Computed values

optB88-vdW gives a two-dimensional structure of TiS2 (space group P-3m1) (1 layer) a formation energy of -1.54 eV/atom.
r2SCAN predicts that CuHfNS (space group P4/nmm) has a density of 8.38 g/cm³, an energy above competing phases of 192 meV/atom and a cohesive energy of 5.64 eV/atom.
r²SCAN+U gives RbCrO2 (space group R-3m) a calculated least direct gap of 3.05 eV.
r²SCAN+U fit to orders gives Mn2CrCl6 (space group Pnnm) (transition: Néel) a mean-field Néel temperature by the fit to orders of 97 K, a Curie-Weiss temperature by the fit to orders of -86 K, a magnon bandwidth by the fit to orders of 12 meV and a magnon speed by the fit to orders of 4.8 km/s.
r2SCAN gives ThRhH6 (space group P-6) a calculated band gap of 0.00 eV.
GLLB-SC gives LiNO3 (space group R-3c) (remark: doubtful) a hole mass (harmonic mean over directions) of 4.393 m_e.
rev-vdW-DF2 predicts that a two-dimensional structure of α-MoTe2 (2 layers) has a cleavage energy of 0.36 J/m2.
r2SCAN predicts that LaCoOs3B4 (space group P2) has a volume of 12.4 Å³/atom.
PBEsol gives ordered Sn0.5Ge0.25Si0.25 (space group P-4m2) (+2.4% biaxial strain in the (001) plane) a calculated band gap of 0.00 eV.
r2SCAN gives NaCl-type SrSe (+3% biaxial strain in the (001) plane) an energy relative to the unstrained cell of 16.93 meV/atom and a mean in-plane stress, positive in tension of 2.830 GPa.
r2SCAN gives Lu3Ir4Ge4 (space group Immm) a calculated band gap of 0.00 eV.
rev-vdW-DF2 gives BN (space group P-6m2) (-1.5% biaxial strain in the (0001) plane) a volume of 8.6 Å³/atom. Measurements on unstrained BN (F-43m) find a volume of 5.91 Å³/atom (diffraction).
r²SCAN+rVV10 gives Ti2Mo3Si3 (space group P1) a magnetic moment of 0.00 μB/atom.
PBE with spin-orbit coupling predicts that BaCaBi (space group I4/mmm) has an inversion energy by PBE (negative if inverted) of 0.16 eV.
PBEsol gives zinc blende BP (space group F-43m) (-1% uniaxial strain along [111]) a longitudinal speed of sound in a polycrystal of 11.42 km/s, a transverse speed of sound in a polycrystal of 7.394 km/s and an elastic Debye temperature of 1072 K. In experiments on unstrained BP (F-43m), the Debye temperature is 985 K.
PBEsol, quasi-harmonic to first order gives Na2BaHgSb2 (space group P3m1) a mean linear thermal expansion at 300 K by PBEsol of 24.2 10⁻⁶/K, a mean Grüneisen parameter at 300 K by PBEsol of 1.65 and a thermal pressure coefficient at 300 K by PBEsol of 2.30 MPa/K.
PBEsol+D3 gives MgSnO2 (space group P4mm) a hole mass (harmonic mean over directions) of 1.115 m_e.
LDA predicts that SrPbMo2O8 (space group I-4) has a volume of 13.9 Å³/atom.
r2SCAN gives tetragonal TiBe12 a root-mean-square Fermi velocity of 6.30 10⁵ m/s and a ratio of the highest to the lowest plasma frequency of 1.49.
VASP (PBE+U) gives Sr in 600 nm of Ga18In18N36, doped to 1e17 cm⁻³ a level above the valence edge of 0.7751 eV, a log10 of the SRH lifetime of -9.41 s, an open-circuit voltage of 1.12 V and a log10 of the dark current of -13.3 A/cm².
r2SCAN predicts that TiMn2Pt3Sb3 (space group Cc) has a density of 10.18 g/cm³, an energy above competing phases of -2 meV/atom, a cohesive energy of 4.70 eV/atom and a states at Fermi level of 0.22 per eV per atom.
r2SCAN gives YOI (space group P4/nmm) a magnetic moment of 0.00 μB/atom.
r2SCAN predicts that TiVB4 (space group P6/mmm) has a phonon-limited resistivity at 300 K along the best direction in r2SCAN of 7.61 μΩ cm, a ratio of the highest to the lowest resistivity by direction in r2SCAN of 1.18, a phonon-limited resistivity at 77 K by Ziman's formula in r2SCAN of 0.31 μΩ cm, a rise of the phonon-limited resistivity with temperature at 300 K of 0.505 % per K, a Drude lifetime of the electrons at 300 K in r2SCAN of 18.9 fs and a plasma energy in r2SCAN of 5.68 eV.
PBEsol predicts that PbMgSe2 (space group R-3m) has a lowest optical phonon at the zone centre (negative if imaginary) of 66.79 cm⁻¹, a mean lattice thermal conductivity at 300 K of 1.601 W/(m K), a lattice thermal conductivity across the c axis at 300 K of 1.481 W/(m K), a lattice thermal conductivity along the c axis at 300 K of 1.842 W/(m K) and a mean lattice thermal conductivity at 300 K with a single isotope of each element of 1.611 W/(m K).